1. AuI (P42/ncm): HSEsol E_f -0.08 eV atom⁻¹ [experimental value: formation enthalpy 0.2 kcal/mol (298 K)]
2. Ti4VC2N3 (R3m): RPA@r2SCAN E_f -1.30 eV atom⁻¹
3. ZnTl2Cl2 (zinc thallium chloride) (No. 139): r2SCAN meta-GGA E_f -0.62 eV atom⁻¹
4. GeO4Ti (No. 141): r2SCAN meta-GGA E_f -2.45 eV atom⁻¹
5. Na3AuS2 (sodium gold sulfide) (No. 155): MACE-MPA-0 (machine-learned potential) E_f -0.74 eV atom⁻¹
6. Ba3BeN2S (P4/mmm): r2SCAN meta-GGA E_f -1.16 eV atom⁻¹
7. K2HgTiSe4 (I-42m): GGA-PBEsol E_f -0.93 eV atom⁻¹
8. ordered SrZn0.5Cd1.5SnSi (No. 5): GGA-PBEsol E_f -0.28 eV atom⁻¹
9. LiTa3O8 (lithium tantalum oxide) (No. 15): r2SCAN meta-GGA E_f -3.04 eV atom⁻¹
10. Magnéli phase O9V5 (No. 2): r2SCAN meta-GGA E_f -2.69 eV atom⁻¹ [experimental value: formation enthalpy -3393 kJ/mol (powder, 298.15 K, combustion calorimetry)]
11. NiPm6S14Si2 (No. 143): r2SCAN meta-GGA E_f -1.85 eV atom⁻¹
12. Ba(BrO3)2·H2O (C2/c): r2SCAN meta-GGA E_f -0.83 eV atom⁻¹ [experimental value: formation enthalpy -243.84 kcal/mol for Ba(BrO3)2(H2O), or -0.88116 eV/atom (298 K)]